Computed values

Sn2SSe3 (P-1) | PET-OMat-S+D3(BJ) (machine-learned potential) | VRH shear modulus G 24.15 GPa | VRH Young's modulus 59.79 GPa | Poisson's ratio (Hill) 0.238
cubic perovskite SrGeO₃ | DFT (r2SCAN) | electronic contribution to the dielectric constant 4.28 | ionic dielectric constant ε_ion 16.1 | index of refraction (n) 2.07 | birefringence magnitude 0.000 | sub-gap reflectivity R 0.121 | electronic polarizability αe 6.86 Å³ per formula unit
HfCuSn (P63mc), +2% uniaxial strain along [1-100], other dimensions held | DFT (r2SCAN) | ⟨dNN⟩ 2.694 Å | smallest first-neighbour distance of tin 2.628 Å | longest Sn bond length in the first coordination shell 3.091 Å
hexagonal Cr₄₇C₄₈S (P6̄2m, #189) | DFT (PBEsol) | enthalpy of formation -0.06 eV atom⁻¹
monoclinic Cs₃TbEr₂Se₆ (C2/m, #12) | r²SCAN+rVV10 | energy offset between the first and second valence bands 0.00 eV
orthorhombic Sc₂IrPtIn₄ (Amm2, #38), neutral scandium vacancy defect (next to 2 Pt), 24-atom supercell | DFT (r2SCAN) | maximum displacement of a host atom from its unrelaxed position 0.271 Å
trigonal LiRhTeO₆ (P3̄1c, #163) | DFT (r2SCAN) | absolute local spin moment on Rh including SOC 0.77 μB
monoclinic RhSbTe (P2₁/c, #14) | DFT (r2SCAN) | tellurium electric field gradient (Vzz) -14.1 ×10²¹ V/m² | Te quadrupolar asymmetry parameter ηQ 0.94
TaSi2 (Cmcm) | PET-MAD-S 1.6 (machine-learned potential) | compression modulus 154 GPa [expt.: TaSi2 (P6422): bulk modulus = 192.5 GPa (295 K, resonant ultrasound spectroscopy)]
tetragonal MnRhPtIn (I4̄m2, #119) | r²SCAN + spin-orbit coupling | magnetocrystalline anisotropy constant 2.32 MJ/m³ | magneto-crystalline anisotropy energy E_MCA 0.91 meV per magnetic atom
orthorhombic Ca₂Al₂Sn₂O₉ (Pbcn, #60), oxygen vacancy defect, 8d (0.01, 0.23, 0.93), at the defect's most favourable chemical potentials | r²SCAN with HSE06 band edges (remark: further charges may be stable) | ΔHf (EF = E_VBM + Eg/2) 0.70 eV
CrSe3 (P21/m) | r²SCAN+rVV10 | B/G ratio 2.22 | longitudinal speed of sound 2.84 km s⁻¹ | shear sound velocity 1.51 km s⁻¹ | average acoustic velocity 1.68 km s⁻¹ | Debye temperature θD 177 K | minimum lattice thermal conductivity 0.41 W/m-K